Calculated properties

According to HSE06, C5RuSe5 in No. 15 (at 8 gigapascals) has a calculated direct band gap of 1.142 eV and an orientationally averaged effective hole mass (harmonic average) of 0.842 m₀.
At the r2SCAN level, the (10-10) surface of TiNbGaC in P-6m2 (ending in Ga (out of Ti2Ga) over 2 Nb (out of Nb2Ga) and 2 C and, on the other side, ending in Ga (out of Nb2Ga) over 2 Ti (out of Ti2Ga) and 2 C) shows a mean E_surf of 2.07 J m⁻² and an average isotropic surface stress (positive = tensile) of 1.7 N/m.
At the r2SCAN + spin-orbit coupling level, Ag3SbS4 in No. 31 (remark: The undoped crystal's own electrons and holes change the coefficient by 10 μV/K or more up to 10¹⁸ per cm³ at 600 K and up to 10¹⁹ at 900 K, and the second set's often at heavier doping and lower temperature too. Those values, of which some even have their sign reversed, hang on the gap, and on giving electrons and holes the same relaxation time. r2SCAN usually makes a gap too narrow. HSE06 gives these bands a gap of 1.20 eV) shows a Seebeck coefficient S_a of the undoped material at 600 K of -285 uV/K, a Seebeck coefficient S_a of the undoped material at 900 K of -202 uV/K, a thermoelectric power of the undoped crystal parallel to the b axis at room temperature of -762 uV/K, a thermoelectric power of the undoped crystal parallel to the b axis at 600 K of -393 uV/K and a thermoelectric power of the undoped crystal parallel to the b axis at 900 K of -267 uV/K.
At the r2SCAN+rVV10 level, ZrTaS4 in No. 10 (remark: metallic, and in good metals electrons carry most of the heat) shows a B/G ratio of 1.41, a v_l of 4.00 km/s, a shear wave velocity of 2.42 km/s, a mean sound velocity v_m of 2.67 km/s, a T_Debye of 289 K and a κ_min of 0.65 W/(m K).
At the r2SCAN+rVV10 level, YPaSe4 in No. 12 shows a Se rms displacement from equilibrium along a, ⟨u_a²⟩^(1/2), at 298 K of 0.114 Å, an rms displacement u_rms of Se along [010] at T = 298 K of 0.106 Å and a u_rms of Se along c at 298 K of 0.112 Å.
At the r2SCAN level, HfMo3O6 in No. 14 shows a mass per unit volume of 7.72 g/cm3, an energy above the lowest-energy combination of other phases of 135 meV per atom, an E_coh of 6.30 eV per atom and a density of states at the Fermi level of 0.21 per eV per atom.
At the r2SCAN + spin-orbit coupling level, TmAuGe in P63mc (remark: The undoped crystal's own electrons and holes change the coefficient by 10 μV/K or more up to 10²⁰ per cm³ at 300 K, up to 10²⁰ at 600 K and up to 10²⁰ at 900 K, and the second set's often at heavier doping and lower temperature too. Those values, of which some even have their sign reversed, hang on the overlap, and on giving electrons and holes the same relaxation time. r2SCAN can close a real gap) shows an undoped thermopower S at room temperature with relaxation time inversely proportional to the DOS of 104 uV/K, an undoped thermopower S at 600 K with relaxation time inversely proportional to the DOS of 57 uV/K and an undoped thermopower S at 900 K with relaxation time inversely proportional to the DOS of 40 uV/K.
At the r2SCAN level, TiTaPt6 in No. 123 shows a magnetic moment per atom of 0.0 μB/atom.
According to r2SCAN shifted to the HSE06 gap, BaCeMoN4 in No. 11 has a zero-frequency electronic refractive index of 2.60, an electronic dielectric constant of 6.74, an index of refraction at 589 nm of 2.98, a birefringence Δn at long wavelengths of 0.317, an optical anisotropy Δn (589 nm) of 0.575 and an E_onset (direct absorption, α = 1/μm) of 2.29 eV.
At the r2SCAN level, MgPt3 in I4/mmm shows a first-neighbor distance r(Mg–Pt) of 2.76 Å and a Pt–Pt nearest-neighbor distance of 2.77 Å.
According to HSE06 + spin-orbit coupling, conduction electrons in Ti2ReB2 in No. 127 has a S (300 K, doping 1e+18 cm⁻³) of 7 uV/K, a S (300 K, doping 1e+19 cm⁻³) of 7 uV/K, a S (300 K, doping 1e+20 cm⁻³) of 7 uV/K and a S (300 K, doping 1e+21 cm⁻³) of 6 uV/K.
At the r2SCAN level, ScAg4Sn in No. 191 shows a ρλ figure of merit along the worst transport axis of 23.5 ×10⁻¹⁶ Ω m².
According to HSE06, Np2O2S in No. 164 has a calculated band-gap energy of 2.0 eV.
According to r2SCAN0, CsAlO2 in No. 227 (remark: without LO-TO splitting) has a highest optical phonon frequency at Γ of 926 1/cm.
According to r2SCAN, SrPtGeSi in Cmcm has a formation enthalpy of -0.9 eV per atom.
At the HSE06 level, MnFe3Te4 in No. 111 (remark: doubtful) shows a calculated band-gap energy of 1.9 eV.
According to r2SCAN+U, Fr2KVF6 in No. 166 has a n(K 3p) per atom summed over filled states of 6.0, a normalized first moment of the occupied K 3p projected density of states about the VBM of -12.96 eV, a n(V 3d) per atom summed over filled states of 2.9, a normalized first moment of the occupied V 3d projected density of states about the VBM of -2.26 eV, a n(F 2p) per atom summed over filled states of 5.7 and a normalized first moment of the occupied F 2p projected density of states about the VBM of -4.35 eV.
According to r2SCAN, a dilute Cu impurity in HfTi7N8 in No. 225 (remark: it replaces Hf; with a chemical potential of -2.08 eV for the replaced atom) has a ΔH_sol (elemental solute reference) of 2.05 eV.
According to r2SCAN+rVV10 with HSE06 band edges, P63/mmc La(0001) on C2/c Ta2O5(110) (remark: this method failed a lab check: a barrier's change between two metals on one substrate) has an E_c − E_F at the interface of 0.64 eV and an E_F − E_v at the interface of 4.05 eV.
At the r2SCAN level, CaYPd4Ga2 in P-6m2 shows a ρλ figure of merit along the worst transport axis of 20.0 ×10⁻¹⁶ Ω m².
In the lab, Ba2B5O9Cl (Pnn2) shows a volume of 13.24 Å³/atom (293 K, diffraction). According to r2SCAN, Ba2B5O9Cl in No. 34 has a V/N of 13 Å³/atom.
According to r2SCAN, BaPdAuGaSn in No. 129 has a n(Ba 5p) per atom summed over filled states of 6.0, a mean energy of the filled barium 5p states measured from the Fermi level of -13.54 eV, a n(Pd 4d) per atom summed over filled states of 9.4, a mean energy of the filled palladium 4d states measured from the Fermi level of -3.13 eV, a n(Au 5d) per atom summed over filled states of 9.7 and a mean energy of the filled gold 5d states measured from the Fermi level of -4.79 eV.
According to r2SCAN+rVV10, LaScSe3 in Pnma has an energy spacing of the two uppermost valence bands of 0.05 eV.
According to r2SCAN, α-Bi2Mo3O12 has an electronic dielectric constant of 5.06, an ε_0 − ε_∞ of 20.2, a n of 2.25, a Δn of 0.151, a below-gap reflectance of 0.148 and an electronic part of the polarisability (α_el) of 32.9 Å³ per formula unit.
At the r2SCAN level, Ba2Au6SnSb in C2/m shows a formation enthalpy of -0.5 eV per atom.
At the HSE06 level, Ga vacancy in amorphous Ga2O3 (mean over sites) (remark: this method failed its lab check; a learned potential made the glass) shows an effective correlation energy U_eff at q = -2 of -0.46 eV.
At the r2SCAN+rVV10 level, ZrNbMoS5 in No. 2 shows a formation enthalpy of -1.3 eV per atom.
At the r2SCAN level, GdYCu2O2Te2 in P4mm shows a n(Gd 5d) per atom summed over filled states of 1.4, a normalized first moment of the occupied Gd 5d projected density of states about the VBM of -4.72 eV, a n(Gd 4f) per atom summed over filled states of 7.1, a normalized first moment of the occupied Gd 4f projected density of states about the VBM of -5.27 eV, a n(Y 4d) per atom summed over filled states of 1.4 and a normalized first moment of the occupied Y 4d projected density of states about the VBM of -4.75 eV.
At the r2SCAN+rVV10 level, In4Bi5 in No. 12 shows a stiffness matrix element C44 of 12.4 GPa, a stiffness matrix element C55 of 22.6 GPa, a stiffness matrix element C66 of 36.6 GPa, a stiffness matrix element C15 of 6.5 GPa, a stiffness matrix element C25 of 15.9 GPa and a stiffness matrix element C35 of -24.6 GPa.
According to HISS, a Sr2MgZnBi4(100) slab in No. 119 (9.1 Å slab) (remark: doubtful: it includes the strain energy of another functional's geometry) has a surface formation energy of 0.5 J m⁻².
According to r2SCAN, neutral interstitial hydrogen in Na2TlBiI6 in No. 146 (30-atom supercell, referenced to the pure elements) has an E_f of 1.7 eV.
At the r2SCAN level, Pd8Al2Bi in Cm shows a calculated band-gap energy of 0.0 eV.